Computed values

At the DFT (PBEsol) level, trigonal Ge2 Ni1 Pd1 Pt2 [P3m1] shows an average volume per atom of 14.7 Å³ per atom. At the DFT (r2SCAN) level, monoclinic N2 O1 Zr2 [C2/m] (under biaxial strain of +1% in the (100) plane) shows an average volume per atom of 12.3 Å³ per atom. At the DFT (r2SCAN) level, rhombohedral O12 Se1 Tm6 [R-3] shows an average volume per atom of 12.5 Å³ per atom. At the DFT (r2SCAN) level, tetragonal B2 Ge1 Ru5 Ti2 [P4/mbm] shows an average volume per atom of 12.4 Å³ per atom. According to DFT (PBEsol), L12 Ti3Al has an average volume per atom of 16.1 Å³ per atom. Experiment gives Ti3Al (P63/mmc) a volume of 16.72 Å³/atom (300 K, diffraction). According to MACE-MPA-0 (machine-learned potential), tetragonal ordered InP0.4As0.6 [I-4m2] has an average volume per atom of 28.4 Å³ per atom. According to DFT (PBEsol), orthorhombic Hf2 O6 Pb1 Sr1 [Imm2] (under biaxial strain of -0.75% in the (100) plane) has an average volume per atom of 13.4 Å³ per atom. At the SevenNet-0+D3(BJ) (machine-learned potential) level, orthorhombic Ag1 C2 N3 [Cmcm] shows an average volume per atom of 14.2 Å³ per atom. Measurements on Ag1 C2 N3 (Pnma) find a volume of 14.53 Å³/atom (diffraction). At the DFT (PBEsol) level, Ac8Ru4O19 [P-4] shows an average volume per atom of 15.9 Å³ per atom. According to PET-OMAD-S (machine-learned potential), trigonal ordered In0.5Al0.5N [P3m1] (at 2 GPa) has an average volume per atom of 12.8 Å³ per atom. At the r²SCAN+rVV10 level, monoclinic C6H16Ag2Br4N2 [P2_1/c] shows an average volume per atom of 11.7 Å³ per atom. Measurements on C6H16Ag2Br4N2 (P21/c) find a volume of 12.17 Å³/atom (293 K, diffraction). According to r²SCAN+rVV10, tetragonal ordered InAs0.5P0.5 [P-4m2] has an average volume per atom of 26.8 Å³ per atom. At the N12 level, hexagonal close-packed Ru shows an average volume per atom of 13.4 Å³ per atom. Experimentally, it has a volume of 13.57 Å³/atom (diffraction). At the DFT (r2SCAN) level, Ca2LaInO [P4/mmm] shows an average volume per atom of 24.3 Å³ per atom. According to DFT (r2SCAN), KLaSi [P4/nmm] has an average volume per atom of 39.1 Å³ per atom. According to DFT (r2SCAN), AgBaOH [P4/nmm] has an average volume per atom of 16.1 Å³ per atom.